## trigonal ordered Mg0.75Zn0.25O (P3m1)
DFT-PBEsol results
mean atomic volume: 11.9 Å³ per atom

## FrBePO4 (Pnma)
DFT-r2SCAN results
E_f: -2.66 eV per atom

## Fe64CoSi63 (Pm-3m)
DFT-r2SCAN results
mean atomic volume: 10.1 Å³ per atom

## monoclinic Cr1 K1 P2 S4 Se3 (C2)
r2SCAN+rVV10 results
E_hull: 5 meV/atom
E_coh per atom: 3.55 eV per atom
crystallographic density D_x: 3.12 g/cm^3

## orthorhombic ordered Mg1.5Zn1.5Pd (Cmcm)
DFT-r2SCAN results
V_zz(Pd): 2.82 ×10²¹ V/m²
(V_xx − V_yy)/V_zz at the Pd site: 0.02
abs(C_Q) for Pd: 45.0 MHz
highest Pd NQR frequency: 13.5 MHz

## monoclinic S4 Tl2 U1 Y1 (P2/m)
r2SCAN+rVV10 results
U-site μ_spin magnitude (incl. SOC): 2.30 μB

## Ni2Cu (P2/m)
EAM (force field) results
mean atomic volume: 11.2 Å³ per atom

## double perovskite Ba2CoReO6
r2SCAN+U results
average on-site IFC (Ba): 106 N/m
average on-site IFC (Co): 119 N/m
average on-site IFC (Re): 638 N/m
average on-site IFC (O): 155 N/m

## orthorhombic Ge2 Ni1 Sr1 Zn1 (F222)
DFT-PBEsol results
unit-cell edge length a: 5.879 angstrom
lattice parameter b: 5.914 angstrom
c: 10.41 angstrom
crystallographic density D_x: 6.553 g/cm^3
mean nearest-neighbour distance: 2.609 angstrom
average distance between Sr and its 16 nearest neighbours: 3.278 angstrom

## monoclinic B3 Cd4 O10 Y1 (Cm)
DFT-r2SCAN results
average Bader volume of Y: 12.7 Å³
average Bader volume of Cd: 14.3 Å³
average Bader volume of B: 1.6 Å³
average Bader volume of O: 14.0 Å³

## orthorhombic ordered Hg0.5Cd0.5Te (Pmn2_1), Li incorporated on the Hg sublattice
r2SCAN+rVV10 with HSE06 band edges results
(0/-1) thermodynamic transition level above the valence band edge: 0.04 eV
(0/-1) thermodynamic transition level below the conduction band edge: 0.68 eV

## NaErF4 (I41/amd)
DFT-r2SCAN results
bulk elastic modulus: 82 GPa

## MgZrF6 (Fm-3m), Nb substituting for Zr, 1 in 4
optB86b-vdW results
calculated largest gap near E_F: 5.447 eV
calculated highest occupied to lowest unoccupied eigenvalue gap: 0.000 eV

## orthorhombic F7 K1 Pd1 Zr1 (Pnna)
DFT-r2SCAN results
conduction-band effective mass: 42.00 m_e

## cubic Fe4 Mn1 O8 Zn1 (F-43m), neutral O vacancy (next to 3 Fe and 1 Mn), 28-atom supercell, referenced to the pure elements
DFT-PBEsol results
defect formation energy: 3.47 eV

## triclinic Bi3 Mg1 O8 Zn2 (P-1)
DFT-r2SCAN results
d_NN(Zn–O): 1.89 angstrom
d_NN(Mg–O): 2.06 angstrom
d_NN(Bi–O): 2.08 angstrom

## orthorhombic SrTeO4 (strontium tellurate) (Pbcn), mobile holes (h⁺)
r2SCAN with spin–orbit coupling results
300 K Seebeck coefficient when doped to 1e+18 carriers per cubic centimeter: 728 uV/K
300 K Seebeck coefficient when doped to 1e+19 carriers per cubic centimeter: 529 uV/K
300 K Seebeck coefficient when doped to 1e+20 carriers per cubic centimeter: 334 uV/K
300 K Seebeck coefficient when doped to 1e+21 carriers per cubic centimeter: 160 uV/K

## anti-Ruddlesden-Popper Ba4Sb2O (I4/mmm)
r2SCAN with spin–orbit coupling results
remark: The undoped crystal's own electrons and holes change the coefficient by 10 μV/K or more up to 10¹⁸ per cm³ at 900 K, and the second set's often at heavier doping and lower temperature too. Those values hang on the gap, and on giving electrons and holes the same relaxation time. r2SCAN usually makes a gap too narrow. HSE06 gives these bands a gap of 0.95 eV
thermoelectric power of the undoped crystal at 600 K with density-of-states scattering: -394 uV/K
thermoelectric power of the undoped crystal at 900 K with density-of-states scattering: -313 uV/K

## cubic Fe3 Sn7 (Im-3m)
DFT-HSE06 results
calculated highest occupied to lowest unoccupied eigenvalue gap: 0.112 eV

## Mg3Sb2 (C2/m)
r2SCAN+rVV10 results
E_hull: 33 meV/atom
E_coh per atom: 2.67 eV per atom
crystallographic density D_x: 3.90 g/cm^3
formation enthalpy with spin-orbit coupling: -0.459 eV per atom
measured: Mg3Sb2 (P-3m1): density = 4.088 g/cm³ (298 K), formation enthalpy = -240 kJ/mol (298 K, thermochemical tables)

## trigonal Cu2 Mg1 Sr1 Zn2 (P-3m1)
DFT-HSE06 results
lowest optical-branch frequency at the BZ center (negative for an imaginary mode): 74.95 cm^-1

## orthorhombic Cu1 Li2 S4 Ta1 (Pmn2_1)
DFT-HSE06 results
calculated minimum direct energy gap: 2.75 eV
bandgap calculated with spin–orbit coupling (SOC): 2.73 eV
calculated minimum vertical band gap in the presence of SOC: 2.73 eV

## Ti4C3Bi (R-3m)
mBEEF results
DOS within ~0.2 eV of E_F: 0.676 states/eV per atom

## CoPt(001)/TiAlN2(001) [rock salt (100)]
r2SCAN+rVV10 results
W_sep: 3.53 J/m^2
shortest nearest-neighbour distance across the interface: 2.50 angstrom
contact potential difference Φ(CoPt) − Φ(TiAlN2): 2.62 eV